wurtz-stannite GaCd₂AgS₄; r2SCAN+rVV10; ρ: 4.76 g cm⁻³; signed distance to the hull of all other phases (positive above): 0 meV/atom; cohesive energy: 3.35 eV per atom [measured: density 4.7557 g/cm³ (orthorhombic, X-ray density)]
Pb₂TlCl₂F₅ in R3m; r2SCAN+rVV10; ρ: 7.41 g cm⁻³; cohesive energy: 3.49 eV per atom
Zn₄RbSb₃ in P4/mmm; r2SCAN+rVV10; ρ: 5.61 g cm⁻³; signed distance to the hull of all other phases (positive above): 17 meV/atom; cohesive energy: 2.20 eV per atom; total density of states (TDOS) at E_F: 0.13 per eV per atom
Cu₃Rb₃As₂ in R-3m; r2SCAN+rVV10; ρ: 4.70 g cm⁻³; signed distance to the hull of all other phases (positive above): 0 meV/atom; cohesive energy: 2.98 eV per atom
Tl₃Cs₂I₇ in Amm2; r2SCAN+rVV10; ρ: 5.36 g cm⁻³; signed distance to the hull of all other phases (positive above): 39 meV/atom; cohesive energy: 2.51 eV per atom
CoNiAg₂O₄ in P2/m; r²SCAN; ρ: 7.43 g cm⁻³; signed distance to the hull of all other phases (positive above): -3 meV/atom; cohesive energy: 4.21 eV per atom; total density of states (TDOS) at E_F: 0.22 per eV per atom
SrPd2Zn2 in I4/mmm; GGA-PBEsol; ρ: 7.37 g cm⁻³; total density of states (TDOS) at E_F: 0.32 per eV per atom
SnGe₃O₈ in Immm; GGA-PBEsol; ρ: 6.345 g cm⁻³; mean nearest-neighbor separation: 1.906 Å; lattice parameter a: 5.948 Å; unit-cell parameter b: 6.345 Å; length of lattice vector c: 6.444 Å; average distance between Sn and its 6 nearest neighbours: 2.029 Å
Sm2Th3O9 in I-4m2; r²SCAN; ρ: 8.73 g cm⁻³; signed distance to the hull of all other phases (positive above): 62 meV/atom
Rh₂OsTc₂ in R3m; r²SCAN; ρ: 14.10 g cm⁻³; cohesive energy: 6.39 eV per atom; total density of states (TDOS) at E_F: 0.98 per eV per atom
calcite-type GaBO₃; r²SCAN; ρ: 4.98 g cm⁻³; signed distance to the hull of all other phases (positive above): -28 meV/atom; cohesive energy: 5.85 eV per atom
Tl₂Te₃ in Cc; r2SCAN+rVV10; ρ: 7.53 g cm⁻³; signed distance to the hull of all other phases (positive above): 43 meV/atom; cohesive energy: 2.62 eV per atom [measured: density 7.988 g/cm³ (monoclinic, X-ray density, X-ray diffraction)]
bütschliite K₂CaC₂O₆; r²SCAN; ρ: 2.63 g cm⁻³; signed distance to the hull of all other phases (positive above): -18 meV/atom; cohesive energy: 5.45 eV per atom [measured: density 2.61 g/cm³ (bütschliite, X-ray density)]
Ta3VC4 in R-3m; r²SCAN; ρ: 12.52 g cm⁻³; signed distance to the hull of all other phases (positive above): 39 meV/atom; cohesive energy: 8.00 eV per atom; total density of states (TDOS) at E_F: 0.31 per eV per atom
V₂CsF₆ in Imma; r2SCAN+rVV10; ρ: 4.10 g cm⁻³; signed distance to the hull of all other phases (positive above): -38 meV/atom; cohesive energy: 5.06 eV per atom; total density of states (TDOS) at E_F: 0.21 per eV per atom
TlBS₂ in R-3m; r2SCAN+rVV10; ρ: 5.66 g cm⁻³; signed distance to the hull of all other phases (positive above): -30 meV/atom; cohesive energy: 4.26 eV per atom
LiAg in I4₁/amd; GGA-PBEsol; ρ: 6.135 g cm⁻³; mean nearest-neighbor separation: 2.768 Å; lattice parameter a: 3.915 Å; length of lattice vector c: 8.111 Å; mean bond length between the Li site and its 12 nearest neighbours: 2.802 Å [measured: a = 3.961, c = 8.283 Å (powder diffraction); LiAg (CsCl type, Pm-3m): density 5.99 g/cm³]
Rb2K4Kr3Te3 in I4/mmm; r²SCAN; ρ: 3.42 g cm⁻³; signed distance to the hull of all other phases (positive above): 50 meV/atom; cohesive energy: 1.86 eV per atom
GaTl₃F₆ in C2/c; GGA-PBE; ρ: 6.93 g cm⁻³; signed distance to the hull of all other phases (positive above): -19 meV/atom; cohesive energy: 3.72 eV per atom
Ti₂Co₃Li₄O₉ in C2/m; r2SCAN+U; ρ: 4.57 g cm⁻³; signed distance to the hull of all other phases (positive above): 25 meV/atom
Co₂Rb₅F₁₂ in P-1; r2SCAN+U; ρ: 3.81 g cm⁻³
KSiBO4 in P-6; r²SCAN; ρ: 2.89 g cm⁻³; signed distance to the hull of all other phases (positive above): 42 meV/atom; cohesive energy: 6.00 eV per atom
inverse Heusler RhFe₂Ge; r²SCAN; ρ: 9.39 g cm⁻³; signed distance to the hull of all other phases (positive above): 63 meV/atom; cohesive energy: 4.88 eV per atom; total density of states (TDOS) at E_F: 0.56 per eV per atom
NbNa₃O₄ in C2; r2SCAN+rVV10; ρ: 3.87 g cm⁻³; signed distance to the hull of all other phases (positive above): 34 meV/atom; cohesive energy: 5.13 eV per atom [measured: NbNa3O4 (cubic): density 3.83 g/cm³]
Co₃La₂Si in R-3m; r²SCAN; ρ: 8.06 g cm⁻³; signed distance to the hull of all other phases (positive above): 219 meV/atom; cohesive energy: 4.57 eV per atom; total density of states (TDOS) at E_F: 0.56 per eV per atom
FeLu₃O₆ in Cm; r²SCAN; ρ: 8.28 g cm⁻³; cohesive energy: 6.67 eV per atom
NiAsS in P2₁3; r²SCAN; ρ: 6.02 g cm⁻³; signed distance to the hull of all other phases (positive above): -20 meV/atom; cohesive energy: 3.87 eV per atom; total density of states (TDOS) at E_F: 0.58 per eV per atom [measured: density 5.9 g/cm³ (gersdorffite, average for mineral)]
Mn₃AsSe₂ in Immm; r²SCAN; ρ: 5.72 g cm⁻³; signed distance to the hull of all other phases (positive above): 105 meV/atom; cohesive energy: 3.61 eV per atom; total density of states (TDOS) at E_F: 0.26 per eV per atom
PdCu₂Br₄ in C2/m; r2SCAN+rVV10; ρ: 5.50 g cm⁻³; cohesive energy: 3.00 eV per atom
BaB₂O₃F₂ in P2₁; r²SCAN; ρ: 4.65 g cm⁻³; signed distance to the hull of all other phases (positive above): -14 meV/atom; cohesive energy: 6.29 eV per atom
(C4H14N2)(ClO4)2 in C2/m; r2SCAN+D4; ρ: 1.74 g cm⁻³; signed distance to the hull of all other phases (positive above): 650 meV/atom
FeNiF₇ in P-1; r²SCAN; ρ: 3.89 g cm⁻³; signed distance to the hull of all other phases (positive above): 52 meV/atom; cohesive energy: 3.75 eV per atom